Simulation summary

Ni4AlSi3 (space group R3) was studied in r2SCAN meta-GGA, where its B_0 equals 199 GPa.
Within r2SCAN meta-GGA, rhombohedral Y₄Ag₃Ga (space group R-3m, no. 166) is found to have a B_0 of 72 GPa.
hexagonal MgAu₄Al₂ (space group P6₃/mmc, no. 194) was studied in r2SCAN meta-GGA, where its B_0 equals 124 GPa.
Within r2SCAN meta-GGA, triclinic ZnInGaSeS₃ (space group P1, no. 1) is found to have a B_0 of 43 GPa.
orthorhombic TbScO₃ (space group Pnma, no. 62) was studied in r2SCAN meta-GGA, where its B_0 equals 181 GPa.
Measurements on Bi2SeTe2 (alloy, R-3m) find a bulk modulus of 38.3 GPa (synchrotron powder diffraction). tetradymite-type Bi₂SeTe₂ (space group R-3m, no. 166) was studied in rVV10, where its B_0 equals 35 GPa.
Within r2SCAN+rVV10, rhombohedral Ga₂V₃O₈ (space group R-3m, no. 166) is found to have a B_0 of 193 GPa.
Within r2SCAN meta-GGA, hexagonal PrPt₄Ga (space group P-6m2, no. 187) is found to have a B_0 of 177 GPa.